Calculated properties

Y2HfP3 [I4/mmm]
functional: rev-vdW-DF2
density of states within about 0.2 eV of the Fermi level: 0.246 states/eV per atom

Pt₂Rh [#141], (001) surface plane, 11.6 Å film
functional: DFT (LDA)
density of states within about 0.2 eV of the Fermi level: 1.977 states/eV per atom

D023 Ag₃Mg
functional: DFT-r2SCAN
density of states within about 0.2 eV of the Fermi level: 0.235 states/eV per atom

NiSi2 [Fm-3m], +2% biaxial strain in the (001) plane
functional: DFT-r2SCAN
density of states within about 0.2 eV of the Fermi level: 0.273 states/eV per atom
mean Fermi velocity: 6.616 10⁵ m/s
Drude plasma energy (mean over directions): 5.423 eV
Drude plasma energy (in the basal plane): 5.559 eV
Drude plasma energy (along c): 5.141 eV
resistivity times mean free path, ρλ (mean over directions): 13.83 10⁻¹⁶ Ω m²
expt.: unstrained NiSi2 (Fm-3m): plasma energy = 4.6 eV (Drude fit to optical constants); unstrained NiSi2 (Fm-3m): plasma energy = 4.6 eV